DFT results

Within r2SCAN, Cu3 Ga4 La2 Zn1 (P-4m2, no. 115) is found to have a mean atomic volume of 18.6 Å³ per atom.

Ru1 V2 (Cmcm, no. 63) was studied in r2SCAN, where its mean atomic volume equals 13.2 Å³ per atom.

B8 Hf1 V3 (P6/mmm, no. 191) was studied in PET-OMat-S (machine-learned potential), where its mean atomic volume equals 8.4 Å³ per atom.

RbRa2Ni2F9 (R3m) was studied in r²SCAN+U, where its mean atomic volume equals 15.1 Å³ per atom.

Within BEEF-vdW, Au8 Bi3 In4 Sb1 (Fmm2, no. 42) is found to have a mean atomic volume of 25.9 Å³ per atom.

Fe14 Ga1 Si1 (P4/mmm, no. 123) was studied in r2SCAN, where its mean atomic volume equals 12.0 Å³ per atom.

Within r2SCAN, Ca1 Hf1 O6 Pb2 (F-43m, no. 216) is found to have a mean atomic volume of 14.3 Å³ per atom.

As measured, LiB3O5 (Pna21) has a volume of 9.09 Å³/atom (98 K, diffraction). Within r2SCAN, LBO (lithium triborate) is found to have a mean atomic volume of 8.9 Å³ per atom.

Cs1 F1 Ge1 O3 Pb1 (P-6m2, no. 187) was studied in SevenNet-l3i5 (machine-learned potential), where its mean atomic volume equals 22.0 Å³ per atom.

Within r2SCAN, B6 Ni21 Ti2 (Fm-3m, no. 225) is found to have a mean atomic volume of 9.7 Å³ per atom.

Ag1 Al1 Ta1 (I4mm, no. 107) was studied in HSE06, where its mean atomic volume equals 16.7 Å³ per atom.

Within PBEsol, Ni1 Rh4 Ti3 (P4/mmm, no. 123) is found to have a mean atomic volume of 13.8 Å³ per atom.

C3 Cr4 Mn2 Zn3 (C2/c, no. 15) was studied in r2SCAN, where its mean atomic volume equals 11.7 Å³ per atom.

Within r²SCAN+D3(BJ)-ATM, In1 La6 Sn2 (P-62m, no. 189) is found to have a mean atomic volume of 33.4 Å³ per atom.

Within r²SCAN+U+rVV10, Cl12 Li1 V5 (C2/m, no. 12) is found to have a mean atomic volume of 21.3 Å³ per atom.

Measurements on Re2O7 (P212121) find a volume of 14.38 Å³/atom (diffraction). rhenium(VII) oxide (P2_12_12_1, no. 19) was studied in rev-vdW-DF2, where its mean atomic volume equals 14.6 Å³ per atom.

AgCrZrS4 (P2) was studied in r2SCAN, where its mean atomic volume equals 20.6 Å³ per atom.

Ca2Pd4Ge3Si (P-4m2) was studied in r2SCAN, where its mean atomic volume equals 18.4 Å³ per atom.

ordered Ba0.5Sr0.5Al2 (F-43m, no. 216) was studied in MACE-MPA-0 (machine-learned potential), where its mean atomic volume equals 24.6 Å³ per atom.

Si5 Sr4 Zn3 (P-6m2, no. 187) was studied in r2SCAN, where its mean atomic volume equals 23.6 Å³ per atom.

Within r²SCAN+rVV10, Ce1 I8 Na2 Sn1 (P2/m, no. 10) is found to have a mean atomic volume of 40.4 Å³ per atom.

Within r2SCAN, MnIr2Al4 (R-3m) is found to have a mean atomic volume of 14.9 Å³ per atom.

C1 Os1 Re2 (P-6m2, no. 187) was studied in PBEsol, where its mean atomic volume equals 12.0 Å³ per atom.

Within r2SCAN, O4 Pd1 Zn2 (P4_122, no. 91) is found to have a mean atomic volume of 10.9 Å³ per atom.

Within BEEF-vdW, Ga4 In3 P3 Sb4 (R3m, no. 160) is found to have a mean atomic volume of 29.1 Å³ per atom.

Experiment gives ZnMn2O4 (I41/amd) a volume of 10.80 Å³/atom (diffraction). Within PBE0, spinel zinc manganite is found to have a mean atomic volume of 10.8 Å³ per atom.

Ba3 Np1 O9 Zr2 (P-3m1, no. 164) was studied in r²SCAN+U, where its mean atomic volume equals 15.7 Å³ per atom.

Cu4 Hf1 Mg1 (F-43m, no. 216) was studied in r2SCAN, where its mean atomic volume equals 14.1 Å³ per atom.

Within PET-OMat-S (machine-learned potential), padmaite (PdBiSe) is found to have a mean atomic volume of 23.3 Å³ per atom.

LaZrRh (P4/nmm) was studied in r2SCAN, where its mean atomic volume equals 24.7 Å³ per atom.

Within r2SCAN, Mg2LiInS4 (I-42m) is found to have a mean atomic volume of 22.8 Å³ per atom.

In2ZrCl6 (P-3m1) was studied in r2SCAN, where its mean atomic volume equals 29.0 Å³ per atom.